Simulation summary

r2SCAN+rVV10 gives stibioclaudetite (SbAsO3) (P21/c) a vibrational entropy (50 K) of 15.0 J/(mol K), a vibrational entropy (100 K) of 40.0 J/(mol K), a vibrational entropy (200 K) of 84.0 J/(mol K), a vibrational entropy (298 K) of 119.5 J/(mol K), a vibrational entropy (600 K) of 195.0 J/(mol K) and a vibrational entropy (1000 K) of 255.5 J/(mol K).

r²SCAN gives PdAu2In2 (R-3m) an energy above hull of 91 meV/atom, a cohesive energy of 3.42 eV/atom, a states at Fermi level of 0.26 per eV per atom, an unenhanced Sommerfeld coefficient of 3.05 mJ/(mol K²), a density of 13.18 g/cm³ and a formation energy with spin-orbit coupling of -0.270 eV/atom.

r²SCAN predicts that BaNiNpS3 (Cmcm) has a vibrational entropy (50 K) of 25.2 J/(mol K), a vibrational entropy (100 K) of 72.6 J/(mol K), a vibrational entropy (200 K) of 150.6 J/(mol K), a vibrational entropy (298 K) of 204.6 J/(mol K), a vibrational entropy (600 K) of 305.4 J/(mol K) and a vibrational entropy (1000 K) of 381.0 J/(mol K).

r²SCAN gives Ba3Zn2Sn7 (Cmmm) an energy above hull of 95 meV/atom, a cohesive energy of 3.10 eV/atom, a states at Fermi level of 0.36 per eV per atom, an unenhanced Sommerfeld coefficient of 10.1 mJ/(mol K²), a density of 6.38 g/cm³ and a formation energy with spin-orbit coupling of -0.450 eV/atom.

PBEsol+DMFT predicts that Y3NiGa3Si2 (P-62m) has an electronic heat capacity coefficient γ of 9.387 mJ/(mol K²).

r²SCAN predicts that Pd3Ag2Sn (Cmmm) has an energy above hull of 42 meV/atom, a cohesive energy of 3.84 eV/atom, a states at Fermi level of 0.25 per eV per atom, an unenhanced Sommerfeld coefficient of 3.54 mJ/(mol K²), a density of 10.96 g/cm³ and a formation energy with spin-orbit coupling of -0.288 eV/atom.

PBEsol+DMFT gives VPtPd6 (P4/mmm) an electronic heat capacity coefficient γ of 27.136 mJ/(mol K²).

PBEsol+DMFT gives LaCoGe3 (I4mm) (+2% biaxial strain in the (001) plane) an electronic heat capacity coefficient γ of 5.430 mJ/(mol K²). In the lab, unstrained LaCoGe3 (I4mm) shows a Sommerfeld coefficient of 4.4 mJ/(mol K²).

PBEsol+DMFT gives Co3PtSi4 (R3) an electronic heat capacity coefficient γ of 10.904 mJ/(mol K²).

r²SCAN gives RhIrAs6 (C2/m) an energy above hull of 0.0 meV/atom, a cohesive energy of 4.22 eV/atom, a states at Fermi level of 0.001 per eV per atom, an unenhanced Sommerfeld coefficient of 0.024 mJ/(mol K²), a density of 8.03 g/cm³ and a formation energy with spin-orbit coupling of -0.492 eV/atom.

r²SCAN gives Sr7In3O2 (Cmmm) an energy above hull of 4 meV/atom, a cohesive energy of 3.43 eV/atom, a states at Fermi level of 0.32 per eV per atom, an unenhanced Sommerfeld coefficient of 9.1 mJ/(mol K²) and a density of 4.80 g/cm³.

r²SCAN gives PdSnS (P213) an isochoric heat capacity (50 K) of 19.2 J/(mol K), an isochoric heat capacity (100 K) of 44.4 J/(mol K), an isochoric heat capacity (200 K) of 64.2 J/(mol K), an isochoric heat capacity (298 K) of 69.6 J/(mol K), an isochoric heat capacity (600 K) of 73.5 J/(mol K) and an isochoric heat capacity (1000 K) of 74.4 J/(mol K).